molybdenum sulfide MoS2 [#187] / r2SCAN+rVV10 / hole mass (in the ab plane): 0.79 m_e / hole mass (along c): 1.4 m_e [measured: MoS2 (2H, P63/mmc): hole mass = 0.8 m_e (in the basal plane, 20 K, ARPES)]
Na4MoO2N2 [#2] / r2SCAN / hole mass (at 3° from [1−10]): 2.6 m_e / hole mass (at 10° from [110]): 16 m_e
CaCuF5 [P21/c] / r2SCAN / hole mass (along b): 5.0 m_e / hole mass (normal to the bc plane): 33 m_e
strontium silver zirconium chloride SrAg2ZrCl8 [#2] / r2SCAN+rVV10 / hole mass (at 11° from c): 3.0 m_e / hole mass (at 28° from [1−10]): 5.7 m_e / hole mass (at 20° from [110]): 30 m_e
Ba2Ag2ZnO2Se2 [#64] / r2SCAN / hole mass (along c): 0.65 m_e / hole mass (along b): 0.66 m_e / hole mass (along a): 6.9 m_e
potassium copper bromide K2CuBr4 [#123] / r2SCAN+rVV10 / hole mass (in the ab plane): 1.6 m_e
nickel titanium tantalum oxide NiTiTaO6 [#102] / r2SCAN+U / hole mass (in the ab plane): 1.8 m_e / hole mass (along c): 2.3 m_e
PbCdTeO6 [#163] / r2SCAN / hole mass (in the ab plane): 6.1 m_e / hole mass (along c): 3.1 m_e
CsNa2BSe3 [#59] / r2SCAN+rVV10 / hole mass (along a): 0.64 m_e / hole mass (along c): 0.88 m_e / hole mass (along b): 9.2 m_e
rubidium lithium yttrium chloride RbLi2YCl6 [#148] / r2SCAN+rVV10 / hole mass (in the ab plane): 2.7 m_e
calcium silver rhodium fluoride CaAgRhF6 [#102] / r2SCAN / hole mass (in the ab plane): 11 m_e / hole mass (along c): 5.1 m_e
Ac2PuH8 [Immm] / r2SCAN / hole mass (along a): 5.1 m_e / hole mass (along c): 6.0 m_e / hole mass (along b): 17 m_e
Cr2O5 [P212121] / r2SCAN+U / hole mass (along a): 2.9 m_e / hole mass (along b): 6.2 m_e / hole mass (along c): 8.6 m_e
nickel vanadium sulfide Ni3V2S8 [#55] / r2SCAN / hole mass (along c): 1.6 m_e / hole mass (along b): 2.8 m_e / hole mass (along a): 3.6 m_e
CdAs2O6 [#162] / r2SCAN / hole mass (in the ab plane): 2.1 m_e / hole mass (along c): 2.0 m_e
Rb5AgO2S [#123] / r2SCAN+rVV10 / hole mass (in the ab plane): 1.8 m_e / hole mass (along c): 24 m_e